Computed values

[r²SCAN] B2MnMo4Si (No. 140): net magnetization = 0.00 Bohr magnetons per atom
[r²SCAN] FeMg3Sc4 (No. 123) (remark: the magnetic order is undecided): net magnetization = 0.10 Bohr magnetons per atom
[r²SCAN] Ca3Co2Ge4 (C2/m): net magnetization = 0.00 Bohr magnetons per atom
[r2SCAN+D4] Ge2Li2S5 (No. 25): net magnetization = 0.00 Bohr magnetons per atom
[r²SCAN] zinc pyroarsenate (No. 14): net magnetization = 0.00 Bohr magnetons per atom
[HSE] FMnRaSb (No. 129), (100) surface plane, film 4.5 angstroms in thickness (remark: not the ground state): net magnetization = 1.07 Bohr magnetons per atom
[r²SCAN] GdMgCu (P-62m): net magnetization = 2.67 Bohr magnetons per atom; vs lab value: saturation moment per atom = 2.433 μB (powder, 3 K, vibrating-sample magnetometry at 80 kOe)
[DFT-LDA] Cl12ReTe2 (No. 2), ε = +2.4% along [001], all other strain components zero: net magnetization = 0.20 Bohr magnetons per atom
[HSE] Bi14O24S (No. 8): net magnetization = 0.00 Bohr magnetons per atom
[r2SCAN+rVV10] CoMnNi14 (No. 38): net magnetization = 0.98 Bohr magnetons per atom
[r²SCAN] Co3CuO16P4 (No. 6): net magnetization = 0.00 Bohr magnetons per atom
[r2SCAN+rVV10] NaPbPd2 (No. 225): net magnetization = 0.00 Bohr magnetons per atom
[r²SCAN] AgCuF3 (No. 15): net magnetization = 0.00 Bohr magnetons per atom
[r²SCAN] CoSiTh (No. 109): net magnetization = 0.25 Bohr magnetons per atom
[r2SCAN+rVV10] HgIn2O4 (No. 227): net magnetization = 0.00 Bohr magnetons per atom
[r²SCAN] Ca2O6RuSc (No. 14): net magnetization = 0.00 Bohr magnetons per atom
[HSE] CoGa (P213): net magnetization = 0.74 Bohr magnetons per atom
[r²SCAN] Ti3Co3RuAl (C2221), +6.75% shear strain between [100] and [010]: net magnetization = 0.25 Bohr magnetons per atom
[r2SCAN+U+rVV10] F11OV3 (No. 4): net magnetization = 0.07 Bohr magnetons per atom
[SCAN] FeGaMnNi (No. 216), 2.5 GPa: net magnetization = 1.02 Bohr magnetons per atom; vs lab value: FeGaMnNi (F-43m) at ambient pressure: saturation moment per atom = 0.8625 μB (5 K, SQUID magnetometry)
[HSE] CuO3Ta (No. 167): net magnetization = 0.00 Bohr magnetons per atom
[r²SCAN] O15Sr3Ta5 (No. 127): net magnetization = 0.00 Bohr magnetons per atom
[r²SCAN] In2GeTe (I-42d): net magnetization = 0.00 Bohr magnetons per atom
[r²SCAN] Al3Co8Fe4Si (No. 166): net magnetization = 1.31 Bohr magnetons per atom
[r²SCAN] MnFeSn4 (I422): net magnetization = 0.00 Bohr magnetons per atom
[r²SCAN] CoIn2Pt2Sc5 (No. 127): net magnetization = 0.00 Bohr magnetons per atom
[r²SCAN] AuCoTa (No. 107): net magnetization = 0.00 Bohr magnetons per atom
[SCAN] NiPt5Zn4 (No. 123): net magnetization = 0.14 Bohr magnetons per atom
[r²SCAN] VMnFe (P3m1): net magnetization = 0.90 Bohr magnetons per atom
[r²SCAN] Mn2Pd4SiGe (C2/m), 2 + 2 superlattice (remark: doubtful: differences from other cells or methods may come from unequal k-meshes, smearings or other settings): net magnetization = 1.07 Bohr magnetons per atom
[r²SCAN] IrO6Sr4 (No. 167) (remark: the magnetic order is undecided): net magnetization = 0.09 Bohr magnetons per atom
[HSE] CoAl2 (Fm-3m), on the lattice of PtAl2: net magnetization = 0.61 Bohr magnetons per atom